Simulation summary

Formula & Symmetry & System & observed & Method & Remark & Result \\
\hline
tetragonal H2 Na1 Pd1 & P4/mmm, tetragonal & - & - & PBEsol with the coupling to phonons & - & γ 1.61 mJ/(mol K²) \\
tetragonal Al2 Ba1 Si2 & I4/mmm, tetragonal & - & - & r2SCAN meta-GGA & - & width of the spectral range with hyperbolic behavior 0.00 eV; C*ab 5; CIELAB lightness 74; redness (a*) 0.00; CIE 1976 colour parameter b* -5; minimum principal-axis plasma energy ħω_p,min 2.72 eV \\
monoclinic Bi1 F7 Hg2 & Cc, monoclinic & - & - & r2SCAN meta-GGA & - & magnetic moment 0.00 μB per atom \\
vacancy-ordered double perovskite rubidium hexachloropalladate & - & - & - & DFT (PBE) & - & total (electronic + ionic) dielectric constant 7.1 \\
orthorhombic ordered Sc0.5Al0.5YN2 & Cmmm, orthorhombic & - & - & DFT (PBEsol) & - & incompressibility 179 GPa \\
orthorhombic Ga2 In1 N3 & Cmc2_1, orthorhombic & - & - & DFT (PBEsol) & - & directionally averaged hole effective mass (harmonic mean) 0.307 m_e; maximum zone-centre phonon frequency ω_max of the modelled cell 652.0 cm⁻¹ \\
monoclinic Ge2 P2 S6 & Pc, monoclinic & start: r²SCAN & - & GW (G0W0 from r2SCAN) & - & calculated energy band gap 3.28 eV \\
trigonal Te3 Ti2 & P-3m1, trigonal & - & - & r2SCAN+rVV10 & the magnetic order is undecided & largest atomic magnetic moment 0.91 μB; spontaneous magnetization 0.00 T; Fermi-level spin polarization magnitude 0.0 %; FM stabilisation energy against the most favourable competing order -1 meV per magnetic atom \\
Hg3IBr5 & P31m & - & - & r2SCAN+rVV10 & - & formation energy per atom -0.48 eV per atom \\
trigonal K2 O7 Sn2 Ti2 & P-3m1, trigonal & - & - & r2SCAN+rVV10 & - & magnetic moment 0.00 μB per atom \\
TlBiSe2 & P-3m1 & - & - & r2SCAN+rVV10 & - & magnetic moment 0.00 μB per atom \\
La2FeIrO6 & P21/c & - & - & r2SCAN meta-GGA & - & modulus of elasticity in shear 59 GPa; Young's modulus of elasticity 159 GPa \\
trigonal Br1 H2 O2 Sc1 & P-3m1, trigonal & - & - & r2SCAN+rVV10 & - & formation energy per atom -2.03 eV per atom \\
hexagonal Cu3 K2 S3 & P-62m, hexagonal & - & - & r2SCAN meta-GGA & - & line resistivity at 8 nm linewidth and 300 K (square cross-section, r2SCAN) 33.1 μΩ·cm \\
tetragonal B2 Co5 Hf2 Ni1 & P4/mbm, tetragonal & - & - & r2SCAN meta-GGA & - & D_calc 10.96 g/cm³; energy relative to competing phases 84 meV per atom; cohesive energy 5.71 eV per atom; electronic DOS g(EF) 0.40 per eV per atom \\
monoclinic Fe7 Mo1 O12 & C2/m, monoclinic & - & - & r2SCAN+U & - & formation energy per atom -1.68 eV per atom \\
hexagonal Be (beryllium) & P6_3/mmc, hexagonal & - & resistivity = 4 μΩ cm (298 K, conductivity) & r2SCAN meta-GGA & - & electrical resistivity at 300 K 3.2 μΩ·cm \\
tetragonal Ag1 Ga1 I4 & I-4, tetragonal & - & - & a learned potential, Reuss's bound at 300 K, on a structure that the potential relaxed and DFT didn't & - & bulk modulus in the Reuss approximation at 300 K computed with a machine-learned force field 10.2 GPa \\
RbHTe & P4mm & - & - & r2SCAN meta-GGA & - & magnetic moment 0.00 μB per atom \\
YAu8 & I4/mmm & - & - & r2SCAN meta-GGA & - & width of the spectral range with hyperbolic behavior 0.00 eV; C*ab 26; CIELAB lightness 86; redness (a*) -1; CIE 1976 colour parameter b* 26; minimum principal-axis plasma energy ħω_p,min 4.69 eV \\
MoNiP & P-62m & - & - & r2SCAN, for the best-conducting or the mean polarisation & above a zero of ε1 at 0.32 eV that is too damped to count & lowest plasmon energy (best-conducting or mean polarization) 23.78 eV \\
orthorhombic InS & Pnnm & - & volume = 23.29 Å³/atom (diffraction) & rev-vdW-DF2 & - & atomic volume 23.7 Å³/atom \\
cubic Gd1 Pd3 Te4 & Pm-3n, cubic & - & - & r2SCAN meta-GGA & - & magnetic moment 0.00 μB per atom \\
rhombohedral ordered Sc0.25Al0.5Ga0.25N & R-3m, rhombohedral & - & - & DFT (PBEsol) & - & elastic tensor component C33 549.0 GPa; elastic tensor component C44 147.4 GPa; Poisson's ratio (Hill) 0.213; vL (polycrystal) 9.615 km s⁻¹; polycrystalline shear wave velocity 5.804 km s⁻¹; Debye temperature (elastic) 908.3 K \\
rhombohedral Al1 Co1 F6 & R-3, rhombohedral & treated as non-magnetic & - & r2SCAN+U & - & formation energy per atom -2.93 eV per atom \\
trigonal B3 N3 Na2 S1(0001) surface & P321, trigonal & - & - & band alignment in G0W0 (on r2SCAN's bands) & - & E_vac − E_VBM (G0W0, lowest-energy surface) 4.90 eV; surface EA (G0W0) 0.79 eV \\
half-Heusler LiMgBi & F-43m & - & band gap = 0.4 eV (antifluorite type) & HSE06 hybrid DFT & - & calculated minimum direct band gap 1.12 eV; calculated Eg^SOC 0.48 eV \\
cubic Cr1 Li4 O5 & F-43m, cubic & - & - & the learned potential PET-OMATPES, at its own relaxed structure and not DFT's & - & average atomic volume at the MLIP-relaxed geometry 12.74 Å³/atom; formation energy after relaxation with a machine-learned potential only -2.077 eV per atom; MLIP hull distance at the MLIP-optimized geometry 40 meV per atom \\
3C-silicon carbide & - & - & band gap = 2.2 eV (3C, 298 K) & HSEsol & - & calculated energy band gap 2.19 eV \\
trigonal N2 Pb1 Si1 & P3m1, trigonal & sheet, 1-layer & - & PBE+D3(BJ) & - & cleavage energy Ecl 0.46 J/m² \\
cubic Te1 Ti6 Zn1 & Pm-3, cubic & - & - & r2SCAN meta-GGA & - & magnetic moment 0.29 μB per atom \\
Li2RhIn & F-43m & - & - & DFT (PBEsol) & - & atomic volume 15.1 Å³/atom \\